{"compound": "α-GeSe", "space_group": "Pnma", "system": "on the r2SCAN+rVV10 structure", "method": "B3LYP", "remark": "it relaxed far from the starting structure", "calculated smallest direct band-gap energy Eg,dir [eV]": 1.88, "lab value": "smallest direct gap 1.15 eV (single crystal, room-temperature absorption)"}
{"compound": "TlH₂SCl", "space_group": "Pmma, orthorhombic", "method": "HSE06", "calculated smallest direct band-gap energy Eg,dir [eV]": 3.62, "calculated SOC-corrected band gap [eV]": 3.23, "calculated Eg^dir (with SOC) [eV]": 3.23}
{"compound": "AgCO2", "space_group": "P21/c", "method": "r2SCAN", "calculated smallest direct band-gap energy Eg,dir [eV]": 2.78}
{"compound": "Sn₃Se₂Cl₂", "space_group": "C2/m, monoclinic", "method": "HSE06", "calculated smallest direct band-gap energy Eg,dir [eV]": 1.45, "calculated SOC-corrected band gap [eV]": 0.93, "calculated Eg^dir (with SOC) [eV]": 1.36}
{"compound": "TmNaGe₂O₆", "space_group": "C2/c, monoclinic", "method": "HSE06", "remark": "4f levels left out", "calculated smallest direct band-gap energy Eg,dir [eV]": 5.46}
{"compound": "Bi₂Ge₂Se₅", "space_group": "P3̄m1, trigonal", "method": "HSEsol", "calculated smallest direct band-gap energy Eg,dir [eV]": 0.74, "density [g/cm^3]": 6.95, "ΔE vs. competing phases [meV atom⁻¹]": 32}
{"compound": "sodium trifluoroberyllate", "space_group": "C2/c, monoclinic", "method": "r2SCAN", "calculated smallest direct band-gap energy Eg,dir [eV]": 8.12}
{"compound": "Cu₃KP₃O₈F₆", "space_group": "C2/c, monoclinic", "method": "HSE06", "calculated smallest direct band-gap energy Eg,dir [eV]": 4.27}
{"compound": "CsCaCO₃F", "space_group": "P6̄2m, hexagonal", "method": "HSE06", "calculated smallest direct band-gap energy Eg,dir [eV]": 6.38}
{"compound": "NpFe₂Ba₃O₉", "space_group": "P3̄m1, trigonal", "method": "HSE06", "calculated smallest direct band-gap energy Eg,dir [eV]": 3.73}
{"compound": "bixbyite indium oxide", "space_group": "Ia3̄, cubic", "method": "HSE06", "calculated smallest direct band-gap energy Eg,dir [eV]": 2.65, "calculated SOC-corrected band gap [eV]": 2.64, "lab value": "optical gap 3.75 eV (direct, undoped), band gap 2.8 eV (cubic, direct)"}
{"compound": "CsSiHTeSe", "space_group": "Cm", "method": "HSE06", "calculated smallest direct band-gap energy Eg,dir [eV]": 2.08, "calculated SOC-corrected band gap [eV]": 1.89, "calculated Eg^dir (with SOC) [eV]": 2.06}
{"compound": "Bi₂YLi₃", "space_group": "P3̄m1, trigonal", "method": "HSE06", "calculated smallest direct band-gap energy Eg,dir [eV]": 1.11, "calculated SOC-corrected band gap [eV]": 0.00}
{"compound": "CrFe₃Zn₂O₈", "space_group": "R3̄m, rhombohedral", "method": "HSE06", "calculated smallest direct band-gap energy Eg,dir [eV]": 3.06}
{"compound": "Cu₂SrSiS₄", "space_group": "I4̄2m, tetragonal", "method": "r2SCAN", "calculated smallest direct band-gap energy Eg,dir [eV]": 1.72, "lab value": "Cu2SrSiS4 (P31): smallest direct gap 3.4 eV (powder, diffuse reflectance)"}
{"compound": "Co₂La₂O₃Se₂", "space_group": "I4/mmm, tetragonal", "method": "r2SCAN", "calculated smallest direct band-gap energy Eg,dir [eV]": 1.01}